Task: estimate the PET-OMat-S (machine-learned potential) result for Zn4CuSi [P4/mmm].
Answer: Hill shear modulus 13.98 GPa, Young's modulus (Voigt–Reuss–Hill average) 39.29 GPa, elastic constant C11 91.99 GPa, elastic constant C12 49.55 GPa, elastic constant C13 63.61 GPa and elastic constant C33 85.02 GPa

In experiments on HgSe (F-43m), the shear modulus is 14.8 GPa (isotropic average of measured elastic constants) and the Poisson's ratio is 0.361 (isotropic average of measured elastic constants).
Task: estimate the PET-OMat-S+D3(BJ) (machine-learned potential) result for HgSe [Pnma, no. 62].
Answer: Hill shear modulus 11.05 GPa, Young's modulus (Voigt–Reuss–Hill average) 28.49 GPa and ν (Hill average) 0.290

Q: What does MACE-MPA-0 (machine-learned potential) give for Rh₆Pt [C2/m, no. 12]?
A: The Hill shear modulus is 137.3 GPa, the Young's modulus (Voigt–Reuss–Hill average) is 354.7 GPa, the ν (Hill average) is 0.292, the polycrystalline longitudinal sound velocity is 5.892 km/s, the speed of sound (shear waves, polycrystal) is 3.193 km/s and the Debye temperature (elastic) is 436.9 K.

Task: estimate the MACE-MPA-0 (machine-learned potential) result for SrZrPd₂ [P4/mmm, no. 123].
Answer: Hill shear modulus 29.89 GPa, Young's modulus (Voigt–Reuss–Hill average) 77.80 GPa, elastic constant C11 110.1 GPa, elastic constant C12 58.53 GPa, elastic constant C13 35.95 GPa and elastic constant C33 109.1 GPa

Q: What does PET-MAD-S 1.6+D3(BJ) (machine-learned potential) give for Hf₂PtS₄Se₂ [C2/m, no. 12]?
A: The Hill shear modulus is 18.03 GPa, the Young's modulus (Voigt–Reuss–Hill average) is 45.78 GPa and the ν (Hill average) is 0.269.

Q: What does PET-OMat-S (machine-learned potential) give for Hf₂PdSb₃ [P-4m2, no. 115]?
A: The Hill shear modulus is 33.51 GPa, the Young's modulus (Voigt–Reuss–Hill average) is 89.93 GPa, the elastic constant C11 is 114.8 GPa, the elastic constant C12 is 98.09 GPa, the elastic constant C13 is 67.18 GPa and the elastic constant C33 is 160.2 GPa.

Task: estimate the MACE-MPA-0 (machine-learned potential) result for MgMnCr₄Se₈ [F-43m, no. 216].
Answer: Hill shear modulus 20.14 GPa, Young's modulus (Voigt–Reuss–Hill average) 54.69 GPa, elastic constant C11 83.07 GPa, elastic constant C12 54.38 GPa, elastic constant C44 25.29 GPa and ν (Hill average) 0.357

Q: What does DFT-PBEsol give for CsLiSnBr₅Cl [P1, no. 1]?
A: The Hill shear modulus is 4.79 GPa, the Young's modulus (Voigt–Reuss–Hill average) is 12.65 GPa, the highest Γ-point phonon frequency of the simulation cell is 281.6 cm^-1, the energy of mixing ΔE_mix (reference states: CsLiSnCl₆ and CsLiSnBr₆, both in space group P312) is -0.403 meV per atom, the ν (Hill average) is 0.321 and the polycrystalline longitudinal sound velocity is 2.256 km/s.

Task: estimate the MACE-MPA-0 (machine-learned potential) result for MgFeO₄ [Pnc2, no. 30].
Answer: Hill shear modulus 44.91 GPa, Young's modulus (Voigt–Reuss–Hill average) 116.8 GPa, ν (Hill average) 0.301, polycrystalline longitudinal sound velocity 6.511 km/s, speed of sound (shear waves, polycrystal) 3.477 km/s and Debye temperature (elastic) 524.1 K

Task: estimate the MACE-MPA-0 (machine-learned potential) result for CsNa₂H₃ [Immm, no. 71].
Answer: Hill shear modulus 11.96 GPa, Young's modulus (Voigt–Reuss–Hill average) 30.11 GPa, ν (Hill average) 0.259, polycrystalline longitudinal sound velocity 3.772 km/s, speed of sound (shear waves, polycrystal) 2.152 km/s and Debye temperature (elastic) 264.6 K

Q: What does DFT-r2SCAN give for Ba₆Au₃AsP₂ [Immm, no. 71]?
A: The Hill shear modulus is 23.21 GPa, the Young's modulus (Voigt–Reuss–Hill average) is 58.52 GPa, the energy of mixing ΔE_mix (reference states: Ba₂AuP and Ba₂AuAs, both in space group Fm-3m) is -0.089 meV per atom, the ν (Hill average) is 0.261, the polycrystalline longitudinal sound velocity is 3.214 km/s and the speed of sound (shear waves, polycrystal) is 1.828 km/s.

Q: What does MACE-MPA-0 (machine-learned potential) give for La₂CaNi₂ [Cmmm, no. 65]?
A: The Hill shear modulus is 14.79 GPa, the Young's modulus (Voigt–Reuss–Hill average) is 39.19 GPa, the ν (Hill average) is 0.325, the polycrystalline longitudinal sound velocity is 3.240 km/s, the speed of sound (shear waves, polycrystal) is 1.651 km/s and the Debye temperature (elastic) is 184.4 K.

Task: estimate the PET-OMAD-S (machine-learned potential) result for Ga₃AlN₂P₂ [Cmm2, no. 35].
Answer: Hill shear modulus 61.87 GPa, Young's modulus (Voigt–Reuss–Hill average) 157.7 GPa, ν (Hill average) 0.275, H_V (empirical estimate) 9.343 GPa, polycrystalline longitudinal sound velocity 6.688 km/s and speed of sound (shear waves, polycrystal) 3.728 km/s

Q: What does DFT-PBEsol give for Ga₇AlP₄As₄ [P3m1, no. 156]?
A: The Hill shear modulus is 46.18 GPa, the Young's modulus (Voigt–Reuss–Hill average) is 115.4 GPa, the elastic constant C11 is 144.6 GPa and the elastic constant C12 is 49.38 GPa.

Q: What does DFT-PBEsol give for PoSe [P4/mmm, no. 123] (remark: doubtful: differences from other cells or methods may come from unequal k-meshes, smearings or other settings)?
A: The Hill shear modulus is 9.89 GPa and the Young's modulus (Voigt–Reuss–Hill average) is 27.99 GPa.

Q: What does MACE-MPA-0 (machine-learned potential) give for Fe₃Pt₆MnNi₂ [C2/m, no. 12] (remark: not the ground state)?
A: The Hill shear modulus is 79.04 GPa, the Young's modulus (Voigt–Reuss–Hill average) is 209.1 GPa, the highest Γ-point phonon frequency of the simulation cell is 233.1 cm^-1, the energy of mixing ΔE_mix (reference states: FePt₂Ni and FePt₂Mn, both in space group Cmmm) is -16.86 meV per atom, the ν (Hill average) is 0.323 and the polycrystalline longitudinal sound velocity is 4.493 km/s.

Task: estimate the DFT-PBEsol result for In₃Ga₂As₄Sb [R3m, no. 160].
Answer: Hill shear modulus 27.65 GPa, Young's modulus (Voigt–Reuss–Hill average) 71.08 GPa, elastic constant C11 94.83 GPa, elastic constant C12 36.05 GPa, elastic constant C13 31.29 GPa and elastic constant C33 110.6 GPa

Task: estimate the SevenNet-l3i5 (machine-learned potential) result for PbSr₃S₄ [P4/mmm, no. 123].
Answer: Hill shear modulus 26.50 GPa, Young's modulus (Voigt–Reuss–Hill average) 67.53 GPa, elastic constant C11 84.06 GPa, elastic constant C12 43.47 GPa, elastic constant C13 22.53 GPa and elastic constant C33 103.5 GPa

Q: What does MACE-MPA-0 (machine-learned potential) give for Pd₂AlSn [Pmc2₁, no. 26] (1 + 1 superlattice)?
A: The Hill shear modulus is 32.37 GPa, the Young's modulus (Voigt–Reuss–Hill average) is 87.26 GPa, the highest Γ-point phonon frequency of the simulation cell is 272.9 cm^-1, the ν (Hill average) is 0.348, the polycrystalline longitudinal sound velocity is 4.086 km/s and the speed of sound (shear waves, polycrystal) is 1.973 km/s.

Task: estimate the PET-OMat-S (machine-learned potential) result for BaMnSn [P4/nmm].
Answer: Hill shear modulus 14.98 GPa, Young's modulus (Voigt–Reuss–Hill average) 38.56 GPa, highest Γ-point phonon frequency of the simulation cell 156.4 cm^-1, ν (Hill average) 0.287, polycrystalline longitudinal sound velocity 3.038 km/s and speed of sound (shear waves, polycrystal) 1.660 km/s

In the lab, CdTe (F-43m) shows a C44 of 20.2 GPa (at room temperature, on a single crystal). In the lab, CdTe (F-43m) at ambient pressure shows a shear modulus of 14.2 GPa and a Young's modulus of 38.4 GPa. In the lab, CdTe (cubic, F-43m) at ambient pressure shows a C11 of 53.3 GPa (single crystal, 300 K, ultrasonic or resonance frequency). In the lab, CdTe (zincblende, F-43m) at ambient pressure shows a C12 of 36.81 GPa (298 K).
Q: What does DFT-PBEsol give for zinc-blende CdTe (at 2 GPa)?
A: The Hill shear modulus is 12.98 GPa, the Young's modulus (Voigt–Reuss–Hill average) is 35.88 GPa, the elastic constant C11 is 61.03 GPa, the elastic constant C12 is 45.71 GPa and the elastic constant C44 is 18.48 GPa.

Task: estimate the rVV10 result for Kr [R-3m, no. 166].
Answer: Hill shear modulus 2.71 GPa, Young's modulus (Voigt–Reuss–Hill average) 6.97 GPa, total energy with respect to the face-centered cubic phase -0.01 meV per atom and ν (Hill average) 0.286

Task: estimate the PET-OMAD-S (machine-learned potential) result for Sr₄BrCl₇ [P-43m, no. 215].
Answer: Hill shear modulus 13.60 GPa, Young's modulus (Voigt–Reuss–Hill average) 36.34 GPa, highest Γ-point phonon frequency of the simulation cell 195.2 cm^-1, energy of mixing ΔE_mix (reference states: SrCl₂ and SrBr₂, both in space group Fm-3m) 6.392 meV per atom, ν (Hill average) 0.336 and polycrystalline longitudinal sound velocity 4.059 km/s

Task: estimate the EAM (force field) result for MoPd₅ [Cmmm, no. 65].
Answer: Hill shear modulus 35.27 GPa, Young's modulus (Voigt–Reuss–Hill average) 98.57 GPa, ν (Hill average) 0.398, polycrystalline longitudinal sound velocity 4.268 km/s, speed of sound (shear waves, polycrystal) 1.760 km/s and Debye temperature (elastic) 239.0 K

Q: What does PET-OMat-S (machine-learned potential) give for Zr2Nb2B3 [C2/m]?
A: The Hill shear modulus is 85.68 GPa, the Young's modulus (Voigt–Reuss–Hill average) is 217.0 GPa, the ν (Hill average) is 0.266, the polycrystalline longitudinal sound velocity is 6.566 km/s, the speed of sound (shear waves, polycrystal) is 3.705 km/s and the Debye temperature (elastic) is 495.0 K.

Task: estimate the PBE0-1/3 result for SrNb₂O₆ [Pbam, no. 55].
Answer: Hill shear modulus 61.45 GPa, Young's modulus (Voigt–Reuss–Hill average) 159.2 GPa, highest Γ-point phonon frequency of the simulation cell 907.8 cm^-1, ν (Hill average) 0.295, polycrystalline longitudinal sound velocity 6.395 km/s and speed of sound (shear waves, polycrystal) 3.448 km/s

Q: What does PET-MAD-S 1.6 (machine-learned potential) give for Ba2Ga6SiGe [Aem2] (2 + 2 superlattice)?
A: The Hill shear modulus is 24.87 GPa, the Young's modulus (Voigt–Reuss–Hill average) is 64.13 GPa, the ν (Hill average) is 0.289, the polycrystalline longitudinal sound velocity is 3.756 km/s, the speed of sound (shear waves, polycrystal) is 2.045 km/s and the Debye temperature (elastic) is 241.8 K.

Task: estimate the PET-OMAD-S (machine-learned potential) result for BaRh2P2 [I4/mmm].
Answer: Hill shear modulus 49.54 GPa, Young's modulus (Voigt–Reuss–Hill average) 124.8 GPa, elastic constant C11 169.3 GPa, elastic constant C12 75.62 GPa, elastic constant C13 48.02 GPa and elastic constant C33 118.4 GPa

Task: estimate the MACE-MPA-0 (machine-learned potential) result for HfGeO₄ [Cmmm, no. 65].
Answer: Hill shear modulus 104.3 GPa, Young's modulus (Voigt–Reuss–Hill average) 265.4 GPa, ν (Hill average) 0.273, polycrystalline longitudinal sound velocity 6.545 km/s, speed of sound (shear waves, polycrystal) 3.659 km/s and Debye temperature (elastic) 542.0 K

Q: What does EAM (force field) give for Zr₈Co₂NiPt [P422, no. 89]?
A: The Hill shear modulus is 31.49 GPa, the Young's modulus (Voigt–Reuss–Hill average) is 87.31 GPa, the elastic constant C11 is 150.7 GPa, the elastic constant C12 is 130.0 GPa, the elastic constant C13 is 106.3 GPa and the elastic constant C33 is 167.9 GPa.

Q: What does PET-OMat-S (machine-learned potential) give for CoNi₂Pd₂Cu₃ [P4mm, no. 99]?
A: The Hill shear modulus is 56.01 GPa, the Young's modulus (Voigt–Reuss–Hill average) is 150.8 GPa, the elastic constant C11 is 223.9 GPa, the elastic constant C12 is 114.4 GPa, the elastic constant C13 is 152.3 GPa and the elastic constant C33 is 184.6 GPa.

Task: estimate the GFN1-xTB (tight binding) result for Ge₂Si₇C [Imm2, no. 44].
Answer: Hill shear modulus 46.50 GPa, Young's modulus (Voigt–Reuss–Hill average) 120.6 GPa, ν (Hill average) 0.296 and H_V (empirical estimate) 7.022 GPa